Calculated properties

PBEsol+DMFT run on MAX-phase GaTi2C, -1.2% uniaxial deformation along [0001] finished: max. long-lived d moment (PM state) = 0.093 Bohr magnetons, largest instantaneous d-shell moment m_inst = 1.548 Bohr magnetons, ratio of the quasiparticle effective mass to the band mass = 1.107
r²SCAN+rVV10 run on C10H14N2O6 (C2) finished: energy above the hull (EAH) = 217 meV per atom, cohesive energy per atom = 4.70 eV/atom, calculated density = 1.62 g cm⁻³
HSE06 hybrid DFT run on alpha-Ga2O3 (R-3c) finished: electron effective mass m* = 0.26 m_0 [measured: Ga2O3 (alpha (corundum, rhombohedral), R-3c): electron mass = 0.297 m_e (film, in the basal plane, infrared ellipsometry)]
r2SCAN meta-GGA run on CaAu4Ga2Al (R-3m) finished: average Ca Bader charge = 1.45 e, average Au Bader charge = -1.07 e, average Ga Bader charge = 0.42 e, average Al Bader charge = 1.98 e
r²SCAN+U run on orthorhombic MoV2O5 (Cmcm) finished: atomic volume = 12.0 Å³/atom
HSE06 hybrid DFT run on tetragonal Cu4Li2Pt (I4/mmm) finished: atomic volume = 14.0 Å³/atom
DFT (PBEsol) run on orthorhombic FeNiLa2Si4 (Amm2) finished: average DOS within approximately ±0.2 eV of the Fermi level = 0.574 states/eV per atom, spin polarization near the Fermi level = 13.31 %, maximum site-projected spin moment = 0.894 Bohr magnetons
r2SCAN meta-GGA run on hexagonal InAu2Ba (P63/mmc) finished: Ba 5p orbital occupancy per atom = 6.0, occupied Ba 5p band centre relative to EF = -14.02 eV, Au 5d orbital occupancy per atom = 9.7, occupied Au 5d band centre relative to EF = -4.63 eV, In 5s orbital occupancy per atom = 1.5, occupied In 5s band centre relative to EF = -5.80 eV
mBEEF run on K2HSBr (P21/m), (010) surface, 7.2 Å film finished: CBM depth below vacuum = 1.64 eV
HSE06 hybrid DFT run on tetragonal InAg2TlSe4 (I-4) finished: calculated energy gap = 0.41 eV
r2SCAN meta-GGA run on KLiS (P4/nmm) finished: basal-plane hole effective mass = 1.1 m_0, mh* along c = 25 m_0
r²SCAN+rVV10 run on rhombohedral Sn3AgSe6 (R3) finished: plasma frequency ωp = 1.81 eV, root-mean-square Fermi velocity = 2.33 ×10⁵ m/s, ρλ = 37.6 ×10⁻¹⁶ Ω m², min. plasma freq. = 1.16 eV, ωp,max = 2.06 eV, electrical resistivity times electron mean free path (ρ·λ) for transport along the best axis = 29.7 ×10⁻¹⁶ Ω m²
r2SCAN meta-GGA run on trigonal Mg2K2Si2O7 (P-31m) finished: bulk elastic modulus = 122 GPa
HSE06 hybrid DFT run on cubic GaCuCoV (F-43m) finished: calculated energy gap = 0.00 eV
r²SCAN+rVV10 shifted to the HSE06 gap run on HgGeF5 (P-1) finished: threshold energy for direct absorption of 1 per micrometer = 4.22 eV, calculated energy difference ΔE (absorption onset minus band gap) = 0.53 eV, threshold energy for direct absorption of 10 per micrometer = 4.23 eV, 589 nm absorption coefficient due to k-conserving transitions = 0.00 per μm, theoretical maximum power conversion efficiency of a 0.5 μm thick solar cell from direct absorption = 0.0 %
HSE06 hybrid DFT run on non-crystalline O63.64Zr18.18Al18.18, H-for-O substitution (HO), mean across sites (remark: this method missed its lab check; a learned potential made the glass; only 3 of 6 sites gave a value) finished: vertical charge transition level above the VBM, charge 0 to +1 = 3.31 eV, vertical transition level (0 → +1), depth below the conduction band minimum = 2.01 eV
r²SCAN+rVV10 run on monoclinic SbH3F8 (P21) finished: atomic volume = 11.0 Å³/atom
r2SCAN meta-GGA run on cubic Ni4Cu3BiO12 (Im-3) finished: magnetic ordering (Curie) temperature = 428 K, mean-field transition temperature TMF = 635 K, Weiss constant θ = 635 K, energy span of the magnon dispersion = 722 meV
OFR2 run on SnB2MoO6 (R-3) (remark: doubtful: it includes the strain energy of another functional's geometry) finished: formation energy per atom = -1.93 eV/atom
r2SCAN meta-GGA run on rhombohedral Y5SbP4 (R-3m) finished: formation energy per atom = -1.76 eV/atom
r²SCAN+rVV10 and r²SCAN run on monoclinic SnSrS2 (P21/c) finished: frequency of the most intense IR-active phonon = 207 cm⁻¹, intensity of the strongest infrared line = 528 km/mol, IR intensity summed over all modes = 1982 km/mol, highest polar LO phonon frequency = 298 cm⁻¹
PET-MAD-S 1.6 (machine-learned potential) run on NaCdBi (F-43m) finished: lowest zone-centre optic mode frequency (negative when imaginary) = 95.27 cm⁻¹
r2SCAN meta-GGA run on trigonal Ga4SrBaO8 (P-31m) finished: Ga–O nearest-neighbor distance = 1.83 angstrom, Sr–O nearest-neighbor distance = 2.52 angstrom, Ba–O nearest-neighbor distance = 3.01 angstrom
r²SCAN with HSE06 band edges run on orthorhombic MgCa3O4 (Cmmm), native O interstitial (O(i)), in the growth limit that most favours this defect (remark: further charges may be stable) finished: formation energy at the VBM for charge state +1 = 1.48 eV, formation energy at the VBM for charge state 0 = 1.65 eV, formation energy at the VBM for charge state -1 = 5.13 eV, formation energy at the VBM for charge state -2 = 8.44 eV
r2SCAN meta-GGA run on hexagonal Ru12Sc2P7 (P-6) finished: formation energy per atom = -0.78 eV/atom
r2SCAN meta-GGA run on hexagonal Al4ZnBa3 (P63mc) finished: width of the photon-energy range with indefinite permittivity = 0.00 eV, CIE 1976 a,b chroma = 1, CIELAB L* = 78, CIELAB a* = -1, b* (yellowness/blueness) = 1, minimum ħω_p over polarizations = 2.52 eV
r²SCAN shifted to the HSE06 gap run on orthorhombic SnZnCa2O5 (Cmc21) finished: long-wavelength limit of the optical refractive index n∞ = 1.89, electronic part of the relative permittivity (εel) = 3.59, real refractive index (589 nm) = 1.93, double refraction at long wavelengths = 0.032, birefringence Δn at 589 nm = 0.032, νd = 33
r²SCAN+U run on monoclinic MnH2Se2O8 (P21/c) finished: highest spin moment in any atom-centred sphere = 4.24 Bohr magnetons, min E(other magnetic orders) − min E(altermagnetic orders) = -4.5 meV per magnetic atom
r²SCAN+rVV10 with HSE06 band edges run on monoclinic CuAsO4 (C2/m), native O interstitial (O(i)) finished: ZPL (h⁺ capture at q = 0) = 1.35 eV
r2SCAN meta-GGA run on cubic AuMgGe (F-43m) finished: lightness (L*) = 68, color coordinate a* = 29, color parameter b* = 12, CIELAB chroma C* = 32
r2SCAN meta-GGA run on monoclinic Gd3ONSe2 (C2/m) finished: square root of the a-axis mean-square displacement of Gd at 298 K = 0.076 angstrom, rms displacement u_rms of Gd along [010] at T = 298 K = 0.071 angstrom, rms displacement of Gd along c at 298 K = 0.076 angstrom, square root of the a-axis mean-square displacement of O at 298 K = 0.079 angstrom, rms displacement u_rms of O along [010] at T = 298 K = 0.080 angstrom, rms displacement of O along c at 298 K = 0.084 angstrom
PET-OMat-S (machine-learned potential) run on orthorhombic Na6K3As2P (Immm), biaxially strained by +3% in the (010) plane, cell otherwise fixed finished: lowest zone-centre optic mode frequency (negative when imaginary) = 20.72 cm⁻¹